Calculations on hexagonal hafnium zirconium cobalt arsenide (Hf3Zr3CoAs2) (space group P-62m, No. 189) with DFT-r2SCAN yield a mean Bader basin volume (Hf) of 17.1 Å³, a mean Bader basin volume (Zr) of 16.8 Å³, a mean Bader basin volume (Co) of 20.3 Å³ and a mean Bader basin volume (As) of 24.6 Å³. Calculations on orthorhombic In2SiF6 (space group Fmmm, No. 69) with r2SCAN and r2SCAN+rVV10 yield an electronic permittivity of 3.32, an ionic permittivity of 11.5, a refractive index of 1.82, a birefringence of 0.188, a reflectance below the gap of 0.085 and an electronic polarisability of 14.8 Å³ per formula unit. With DFT-r2SCAN, we obtain for hexagonal EuZnPH (space group P6_3mc, No. 186) a states at the Fermi level of 0.20 per eV per atom. Calculations on rhombohedral strontium cadmium oxide (SrCdO2) (space group R-3m, No. 166) with DFT-HSE06 yield a computed least direct gap of 3.63 eV. With DFT-r2SCAN, we obtain for trigonal CsKGeF6 (space group P312, No. 149) a field gradient Vzz (F) of 13.4 ×10²¹ V/m² and a field gradient's asymmetry (F) of 0.05. Calculations on triclinic potassium manganese oxide (KMn8O16) (space group P-1, No. 2) with r2SCAN+U yield a plasma frequency of 0.80 eV, a rms Fermi velocity of 1.14 ×10⁵ m/s, a resistivity times mean free path of 91.6 ×10⁻¹⁶ Ω m², a lowest plasma frequency of 0.30 eV, a highest plasma frequency of 1.27 eV and a resistivity times mean free path along best axis of 36.8 ×10⁻¹⁶ Ω m². With DFT-r2SCAN, we obtain for rhombohedral Cs2Pt(IO3)6 (space group R-3, No. 148) a bulk modulus of 27 GPa. With r2SCAN+rVV10, we obtain for orthorhombic AgInTeSe (space group I2_12_12_1, No. 24) an energy above hull of 11 meV/atom, a cohesive energy of 3.16 eV/atom, a density of 5.86 g/cm³ and a formation energy with spin-orbit coupling of -0.397 eV/atom. With r2SCAN+rVV10, we obtain for Ag (111) on a CdF2 (111) substrate (remark: this method failed a lab check: a work of adhesion's change between two substrates) a work of separation of 0.72 J/m², a work of adhesion (at most twice the metal's surface energy) of 0.72 J/m² and a contact angle of 115 degrees. Calculations on triclinic C8H6BrN3O2 (space group P-1, No. 2) (at a pressure of 1 GPa) with r2SCAN+D3(BJ) (remark: doubtful: two programs disagree under rVV10) yield a shortest distance from N to its first shell of neighbours of 1.044 Å. Calculations on TaO2 (space group I41/a) (+1.5% shear strain between [110] and [001]) with HSEsol (remark: doubtful: the k-points may have missed a band edge, or a crossing of bands) yield a computed smallest direct gap of 1.511 eV. Measurements on TaO2 (P42/mnm) find a band gap of 0.3 eV (film, spectroscopic ellipsometry). With r2SCAN+rVV10, we obtain for Co (0001) on a LaOCl (001) substrate a spacing of 2.31 Å.